At the r2SCAN level, BaAgO4 [P-1] (remark: doubtful) shows a hole mass (harmonic mean over directions) of 3.073 m_e.

According to MS0, La2Bi4O8BrCl [I4/mmm, No. 139] has a hole mass (harmonic mean over directions) of 0.932 m_e.

At the r2SCAN level, Mg4SSeTe2 [R3m] shows a hole mass (harmonic mean over directions) of 0.545 m_e.

According to mBEEF, KAgH2F4 [I422, No. 97] (remark: doubtful) has a hole mass (harmonic mean over directions) of 4.218 m_e.

According to r2SCAN, a sheet of Sb4S3Se3 (+2% biaxial strain in its plane) has a hole mass (harmonic mean over directions) of 0.429 m_e, an energy relative to the unstrained cell of 3.527 meV/atom and a mean in-plane stress, positive in tension of 0.769 N/m.

At the r2SCAN+D3(BJ) level, C4H5BrClN3 [P-1, No. 2] (under biaxial strain of +1.5% in the (001) plane) (remark: doubtful) shows a hole mass (harmonic mean over directions) of 1.785 m_e.

According to PBEsol, NaLiSc2S4 [P3m1, No. 156] (periodic 1/1 multilayer) has a hole mass (harmonic mean over directions) of 0.469 m_e and a median energy of the optical transitions of 4.893 eV.

At the rVV10 level, C10H8I2N2Pt [C2/c, No. 15] (at 2 gigapascals) (remark: doubtful) shows a hole mass (harmonic mean over directions) of 2.534 m_e.

According to LDA, CH3Cl [P2_1/c, No. 14] (remark: doubtful: the cells may differ in a second way, such as a distortion that only some of them made, so their differences needn't come from the stated change) has a hole mass (harmonic mean over directions) of 1.661 m_e.

At the r2SCAN+D4+SOC level, Rb2K2BeAs2 [R-3m, No. 166] (remark: doubtful) shows a hole mass (harmonic mean over directions) of 1.919 m_e.

At the r2SCAN level, Sr5Se2S2Te [Cm, No. 8] shows a hole mass (harmonic mean over directions) of 0.505 m_e, a highest zone-centre vibration of the computed cell of 216.4 cm⁻¹ and an energy of mixing from Sr5Se4Te and Sr5S4Te in the I4/m structure of 4.280 meV/atom.

According to rVV10, In2Ga2STe3 [Pm] (remark: doubtful: the gap is so narrow that the bands may be inverted) has a hole mass (harmonic mean over directions) of 0.272 m_e.

At the r2SCAN level, PbMn2STe2 [Imm2, No. 44] (remark: not the ground state) shows a hole mass (harmonic mean over directions) of 0.543 m_e and a largest spin moment on one atom of 4.439 μB.

According to r2SCAN-L, LiSn2Cl5 [P1] (+1% biaxial strain in the (001) plane) (remark: doubtful) has a hole mass (harmonic mean over directions) of 1.222 m_e.

At the TASK level, FrAu2CuS2 [C2/m, No. 12] shows a hole mass (harmonic mean over directions) of 0.606 m_e.

At the optPBE-vdW level, CdAlAsO [Pca2_1, No. 29] shows a hole mass (harmonic mean over directions) of 0.559 m_e.

According to AM05, Na2AgBiS4 [P-42c, No. 112] (P-4 ordering, 67% unlike pairs) (remark: doubtful: the gap is so narrow that the bands may be inverted) has a hole mass (harmonic mean over directions) of 1.789 m_e.

According to PBEsol, BaMoSe4 [I41/a] has a hole mass (harmonic mean over directions) of 0.794 m_e.

According to r2SCAN, B4PAsBiSb [Pm, No. 6] has a hole mass (harmonic mean over directions) of 0.205 m_e and an energy of mixing from B4PAsSb2 and B4PAsBi2 in the R3m structure of 2.783 meV/atom.

At the HSE06+D3(BJ) level, C14H8Se2 [P2_1/c, No. 14] (remark: doubtful) shows a hole mass (harmonic mean over directions) of 3.227 m_e.

At the r2SCAN level, 2H-barium nickel trioxide [P6_3/mmc, No. 194] (under biaxial strain of -1% in the (0001) plane) shows a hole mass (harmonic mean over directions) of 1.926 m_e, an energy relative to the unstrained cell of 2.268 meV/atom and a mean in-plane stress, positive in tension of -2.408 GPa.

According to PBEsol, CaY2TiO6 [R3] (remark: doubtful) has a hole mass (harmonic mean over directions) of 2.366 m_e.

At the r2SCAN+D3(BJ) level, C4H12I4N2 [P-1, No. 2] shows a hole mass (harmonic mean over directions) of 1.363 m_e.

According to MGGAC, alpha-quartz germanium(IV) oxide [P3_121, No. 152] (-3% [0001] uniaxial strain, lateral dimensions fixed) (remark: doubtful) has a hole mass (harmonic mean over directions) of 3.679 m_e.

At the PBEsol level, Na2PbZn2S4 [C2/m, No. 12] shows a hole mass (harmonic mean over directions) of 0.636 m_e.

According to r2SCAN, Ba2MgS3 [P-3m1, No. 164] has a hole mass (harmonic mean over directions) of 0.588 m_e.

At the r2SCAN+D3(BJ) level, Zr2Sn3S2Se8 [P3m1] shows a hole mass (harmonic mean over directions) of 0.306 m_e.

At the r2SCAN+rVV10 level, AgGaS2 (silver gallium disulfide) [R-3m, No. 166] shows a hole mass (harmonic mean over directions) of 0.566 m_e.

At the PBEsol level, LaLuAl2O6 [P4/mmm, No. 123] shows a hole mass (harmonic mean over directions) of 0.804 m_e.

According to r2SCAN, Li2SrS2 [P-3m1, No. 164] has a hole mass (harmonic mean over directions) of 0.675 m_e.

At the rev-vdW-DF2 level, Ba2SnS3 [C2/c, No. 15] shows a hole mass (harmonic mean over directions) of 0.869 m_e.

At the rev-vdW-DF2 level, As [R-3m] shows a hole mass (harmonic mean over directions) of 0.814 m_e. Experimentally, As (orthorhombic black-phosphorus type, Cmce) has a hole mass of 0.4 m_e (along c, 90 K, NanoARPES).